Simulation summary

## C$_{14}$H$_{16}$Ag$_2$N$_6$O$_8$ (P$\bar{1}$)
LDA results
average volume per atom: 9.3 Å3/atom
experiment: volume = 10.18 Å³/atom (153 K, diffraction)

## La$_6$NSe$_3$S$_2$ (C2/m)
r2SCAN+rVV10 results
La 5d electron count per atom (filled states): 1.8
barycentre of the filled part of the La 5d band referenced to the Fermi energy: -2.92 eV
La 4f electron count per atom (filled states): 0.2
barycentre of the filled part of the La 4f band referenced to the Fermi energy: -2.46 eV
N 2p electron count per atom (filled states): 4.0
barycentre of the filled part of the N 2p band referenced to the Fermi energy: -2.92 eV

## Nb$_4$AlC$_2$ (0001) surface (P6$_3$/mmc)
the study of adsorption in HSE06 (starting from r2SCAN's structures) results
hydrogen adsorption energy calculated with the HSE06 hybrid functional: -1.37 eV
chlorine adsorption energy calculated with the HSE06 hybrid functional: -2.79 eV
ΔΔE_ads(H − Cl) from HSE06 hybrid DFT: 1.42 eV

## HgCd$_3$Te$_4$ (P$\bar{4}$3m), N incorporated on the Te sublattice (NTe), in the growth limit that most favours this defect
r2SCAN+rVV10 with HSE06 band edges results
E$_{form}$ (E$_F$ at midgap): 3.66 eV

## Hf$_4$NiAs (112) surface (I422), spin polarisation off
r2SCAN results
workfunction: 3.73 eV

## C12H10CuN2O8 (P-1)
r2SCAN+rVV10 results
valence-band hole effective mass at an angle of 4° to a: 2.2 m₀
hole mass 4° off the (010) normal: 22 m₀

## K(H$_2$SeO$_3$)(HSeO$_3$) (P2$_1$/c)
r2SCAN + spin-orbit coupling results
hole-band spin splitting: 0.00 meV
linear-in-k valence-band spin-splitting parameter: 0.00 eV Å
spin-splitting energy ΔE (CB): 0.00 meV
spin-splitting parameter α of the conduction band: 0.00 eV Å

## SrCoO$_6$I (P312)
rMGGAC results
m$_e$*: 3.26 m₀